Calculated properties

GeSiB23As23 (space group P3m1) / DFT-HSE06 / calculated band-gap energy: 1.5 eV
Li5AmO6 (space group C2/m) / DFT-r2SCAN / avg. Bader vol. (Li): 3.0 Å^3 / avg. Bader vol. (Am): 12.5 Å^3 / avg. Bader vol. (O): 14.2 Å^3
MgFeW2N4 (space group P21/m) / DFT-r2SCAN / Fe-projected spin moment magnitude from a calculation with spin-orbit coupling: 3.34 μ_B / net spin moment with SOC: 3.96 μB per formula unit
Sr2ZrPt7Ge3 (space group I-4m2) / DFT-r2SCAN / B0: 133 GPa
(100)-oriented ZnMn2F6 surface (space group P42/mnm), terminated by 3 F over ZnMn2 / r2SCAN+U / average surface stress (fxx + fyy)/2 (positive in tension): 0.7 N/m
Sr6Ni3O11 (space group Immm) / DFT-r2SCAN / ρ_calc: 5.50 g/cm^3 / atomization energy per atom: 5.08 eV per atom
Na3Tl3MgCl8 (space group R-3m) / r2SCAN+rVV10 shifted to the HSE06 gap / ordinary-ray index of refraction at a wavelength of 589 nm: 1.83 / nc(589 nm): 1.91
(110)-oriented spinel ZnSc2S4 surface, terminated by half a plane of ScS2 over ZnScS2, from the bulk band edges / DFT-r2SCAN / surface IP: 6.3 eV
Pnma Sb2Se3(100) on F-43m YPtSb(110) / r2SCAN+rVV10 with HSE06 band edges / valence band offset ΔEv (positive if lower in YPtSb): -1.52 eV / conduction band offset ΔEc (positive if lower in YPtSb): -0.82 eV
WCrB (space group Pnma) / DFT-r2SCAN / volume per atom: 11 Å^3/atom
C8H17B10NO (space group P21) / r2SCAN+rVV10 / C44: 5.1 GPa / C55: 3.3 GPa / C66: 7.7 GPa / C15: -0.6 GPa / C25: -0.2 GPa / C35: 0.7 GPa
BaSrZnN2 (space group I4mm) / DFT-r2SCAN / static εr: 24
(110)-oriented BSi2P surface (space group I-42d), d_slab = 5.3 Å / DFT-HSE06 / vacuum work function: 4.8 eV
PrSn2 (space group Cmmm) / DFT-r2SCAN / worst-axis resistivity scaling figure of merit ρ0 × λ: 26.7 ×10⁻¹⁶ Ω m²
CoSnO2 (space group P63/mmc), with the lattice vectors of CrSnO2 / DFT-r2SCAN / density of states N(E) averaged over approximately EF ± 0.2 eV: 0.130 states/eV per atom
chalcopyrite ZnGeP2 / r2SCAN+rVV10, under hydrostatic pressure / B0: 87 GPa; vs experimental value: bulk modulus 79 GPa (energy-dispersive x-ray diffraction in a diamond anvil cell)
(001)-oriented Cu2HgSiSe2S2 surface (space group C2) / DFT-r2SCAN / surface energy: 0.4 J/m^2
KSc(C2O4)2·2H2O (space group P6222) / r2SCAN+rVV10 / avg. Bader vol. (K): 20.3 Å^3 / avg. Bader vol. (Sc): 8.4 Å^3 / avg. Bader vol. (H): 2.1 Å^3 / avg. Bader vol. (C): 5.1 Å^3 / avg. Bader vol. (O): 16.5 Å^3
ScPt3Zn2 (space group P-3m1) / DFT-r2SCAN / PDOS(EF) of scandium 3d orbitals per eV per atom of Sc: 0.47 / PDOS(EF) of platinum 5d orbitals per eV per atom of Pt: 0.37 / PDOS(EF) of zinc 3d orbitals per eV per atom of Zn: 0.008
BeZnCd4Se6 (space group Cm) / DFT-r2SCAN / volume per atom: 25 Å^3/atom
LuBiO2 (space group R-3m) / DFT-r2SCAN / vib. free energy (50 K): 44 meV/atom / vib. free energy (100 K): 39 meV/atom / vib. free energy (200 K): 22 meV/atom / vib. free energy (298 K): -5 meV/atom / vib. free energy (600 K): -128 meV/atom / vib. free energy (1000 K): -348 meV/atom
WP3O9 (space group Cc) / r2SCAN+U / magnetic moment per atom: 0.2 μB per atom
Ni3Rh4 (space group Immm) / DFT-r2SCAN / magnetic moment per atom: 0.9 μB per atom
KSnSe3 (space group P-1) / r2SCAN+rVV10 / electron mass 19° off the ab-plane normal: 0.25 mₑ / electron effective mass me* at 10° from a: 1.0 mₑ / electron mass 17° off the [01−1] direction: 1.1 mₑ
C14H13Cl2NO2S (space group P-1) / r2SCAN+rVV10 / NN H–N separation: 1.02 Å / NN C–H separation: 1.08 Å / nearest-neighbour C–C distance: 1.38 Å / NN O–S separation: 1.44 Å / NN C–Cl separation: 1.73 Å
TiWSi (space group Fmmm) / DFT-r2SCAN / volume per atom: 15 Å^3/atom
(110)-oriented cubic YSn3 surface, terminated by half a plane of YSn over 2 Sn / DFT-r2SCAN / vacuum work function: 3.7 eV
CsAgO (space group I4/mmm), vacant O site (VO) / DD-RSH-CAM (remark: further charges may be stable) / (+/0) thermodynamic transition level above the valence band edge: 1.91 eV / (+/0) thermodynamic transition level below the conduction band edge: 2.40 eV
RuTe2(110) grown on AlP(110) / r2SCAN+rVV10 / interface separation energy: 1.21 J/m^2 / minimum interfacial distance: 2.50 Å / interface dipole (ID): -0.48 eV
ZnAlSbTe (space group R3m), free holes / HSE06 + SOC / highest power factor normalised by the relaxation time at room temperature: 5.1 ×10¹⁰ W/(m K² s) / highest power factor normalised by the relaxation time at 600 K: 16 ×10¹⁰ W/(m K² s) / highest power factor normalised by the relaxation time at 900 K: 30 ×10¹⁰ W/(m K² s)
CuMnIn2Se4 (space group I-42m) / r2SCAN+rVV10 / logarithmic volume derivative of the magnetic moment: 0.19 / incompressibility K: 51.0 GPa
BiAuOS (space group P21) / DFT-r2SCAN / C46: -2.7 GPa